DFT results

Formula, Symmetry, Case, Functional, Remark, Result, experiment
BaZn3O4, P3121, -, r2SCAN+rVV10, -, crystal density 6.01 g cm⁻³; signed distance to the hull of all other phases (positive above) 35 meV per atom; cohesion energy 4.29 eV/atom, -
cryolite-type Na3FeF6, -, "Zn_Fe, 1 of 4 replaced", r²SCAN, doubtful: two programs disagree under PBEsol, calculated largest energy gap near the Fermi level 2.203 eV, -
YTaO4, P21/c, -, r²SCAN, -, Bader volume averaged over Y sites 12.6 Å^3; Bader volume averaged over Ta sites 9.1 Å^3; Bader volume averaged over O sites 14.2 Å^3, -
R32 Ni3S2(10-11) on R3m MoS2(0001), -, -, r2SCAN+rVV10, this method failed a lab check: work of separation, work of separation 0.453 J m-2, -
beta′-MoO3, P21/c, at 600 K, r²SCAN, -, "median phonon group velocity (heat-carrying modes, minimum-κ direction) 1.9 km s⁻¹; median relaxation time of heat-carrying phonons along the lowest-κ direction 1.3 ps", -
Ge2Se3, P-31m, -, optB86b-vdW, -, net magnetic moment μ 0.00 μ_B/atom, -
MgIn2Se4, R-3m, -, r2SCAN+rVV10, -, m_e* in the ab plane 0.14 m_0; electron mass parallel to the c-axis 0.16 m_0, -
CsLi2PSe4, I-42m, -, r2SCAN+rVV10, -, formation energy from the elements -0.93 eV/atom, -
Mg2AgZnHg2, C2/m, -, HSE, -, polycrystalline transverse sound velocity 1.742 km s⁻¹; elastic Debye temperature θ_D 213.3 K, -
AgMg15O16, I4/mmm, -, r²SCAN, -, crystal density 3.96 g cm⁻³; signed distance to the hull of all other phases (positive above) 43 meV per atom; cohesion energy 5.07 eV/atom, -
LiICl2, P63/mmc, -, PBEsol+D3(BJ), -, harmonic mean of the directional hole effective masses 0.779 m_0, -
C16H30Si2, P-1, -, r2SCAN+rVV10, -, conduction-band effective mass 23° off the bc-plane normal 9.3 m_0; electron effective mass m_e* at 4° to [111] 26 m_0, -
C12H6N4O2Zn, Pc, -, r2SCAN+rVV10, -, formation energy from the elements -0.13 eV/atom, -
(110) Sc2Ni2Sn surface, P4/mbm, a half layer of Sn termination above Sc, r²SCAN, -, γ_surf 1.59 J m-2, -
Ni2AgSn, P63/mmc, -, HSE, -, lowest optical phonon frequency at Γ (imaginary shown as negative) 69.61 cm^-1, -
CuZrVS4, Imma, -, HSE, -, calculated band-gap energy 0.31 eV, -
U2Nb3Ge4, Pnma, -, r²SCAN, -, PDOS(E_F) of uranium 6d orbitals per eV per atom of U 0.24; PDOS(E_F) of uranium 5f orbitals per eV per atom of U 1.61; PDOS(E_F) of niobium 4d orbitals per eV per atom of Nb 0.47; PDOS(E_F) of germanium 4s orbitals per eV per atom of Ge 0.006; PDOS(E_F) of germanium 4p orbitals per eV per atom of Ge 0.079, -
NaBi, P4/mmm, -, r2SCAN+rVV10, -, volume-specific absorption cross-section σ_abs/V of a small sphere in H₂O (400–700 nm) 10 μm²/μm³; volume-specific absorption cross-section σ_abs/V of a small sphere in H₂O (700–1350 nm) 5.4 μm²/μm³, -
ZnAl2S4, Fd-3m, conduction electrons, HSE06 + spin-orbit coupling, -, Seebeck coefficient at 600 K and a carrier concentration of 1e+18 cm⁻³ -566 μV/K; Seebeck coefficient at 600 K and a carrier concentration of 1e+19 cm⁻³ -369 μV/K; Seebeck coefficient at 600 K and a carrier concentration of 1e+20 cm⁻³ -184 μV/K; Seebeck coefficient at 600 K and a carrier concentration of 1e+21 cm⁻³ -63 μV/K, -
Sb4Te3Se3, P21/m, -, "a model fitted to full electron-phonon transport (PBEsol, on bands fitted to HSE06's, with spin-orbit coupling)", -, "peak directionally averaged thermoelectric power factor for holes, predicted by a model fit to full matrix elements 10 μW/(cm K²)", -
Cu2SnSiP4, C2, -, r²SCAN, -, V/N 19.3 Å³ per atom, -
tungstenite (WS2), P63/mmc, C_S, HSE, shallow levels aren't counted, upper limit of the stable charge-state range 0 e; minimum stable charge -2 e, -
Ba3Al2F12, Pnnm, T = 300 K, r²SCAN, -, "phonon thermal conductivity (κ_ph) 0.94 W m-1 K-1; phonon thermal conductivity of the isotopically pure crystal 0.94 W m-1 K-1; polycrystalline lattice thermal conductivity (100 nm grain size) 0.88 W m-1 K-1; lattice contribution to the thermal diffusivity 0.38 mm²/s; constant-volume heat capacity 2.46 MJ/(m³ K); anharmonic linewidth/frequency (heat-capacity-weighted, %) 4.9", -
Magnéli phase V5O9, P-1, -, r2SCAN+U, -, interband ε_2 at 3 eV 1.6; interband ε_2 at 5 eV 5.7, -
cubic GaV4Se8, -, -, r²SCAN, -, d ln M/d ln V 0.46; K 69.2 GPa, -
V6WMn2, C2/m, -, r²SCAN, -, elastic shear modulus 72.4 GPa; Young's modulus E 197 GPa; Poisson's ratio ν 0.36; crystal density 8.63 g cm⁻³; K 233 GPa; universal anisotropy index (5G_V/G_R + K_V/K_R − 6) 0.87, -
Ba2YGaTe5, Cmc21, -, r²SCAN, -, V/N 36.3 Å³ per atom, "volume 34.73 Å³/atom (153 K, diffraction)"
Ti4MoIr5, P4/mmm, -, r²SCAN, -, Bader volume averaged over Ti sites 8.9 Å^3; Bader volume averaged over Mo sites 13.2 Å^3; Bader volume averaged over Ir sites 19.9 Å^3, -
SrCu4AsP2, P4/mmm, -, r²SCAN, -, main component V_zz of the EFG tensor at Sr -0.26 ×10²¹ V/m²; electric field gradient asymmetry η at the strontium nucleus 0.00; modulus of the strontium nuclear quadrupole coupling e²Qq/h 1.95 MHz; highest nuclear quadrupole resonance frequency of strontium 0.325 MHz; main component V_zz of the EFG tensor at Cu -0.43 ×10²¹ V/m²; electric field gradient asymmetry η at the copper nucleus 0.34, -
Cu2WO4, P-1, -, r²SCAN, -, B/G 2.41; longitudinal wave velocity 3.64 km s⁻¹; speed of sound (transverse waves) 1.88 km s⁻¹; mean sound velocity v_m 2.10 km s⁻¹; Debye temperature 270 K; κ_min 0.76 W m-1 K-1, -
Ba3TiMoO8, R3m, -, r²SCAN, -, ordinary refractive index 1.902; n_c 1.927, -
Ga2S3, Imm2, -, GGA-PBEsol, -, V/N 21.3 Å³ per atom, "Ga2S3 (Cc): volume 21.34 Å³/atom (294 K, diffraction)"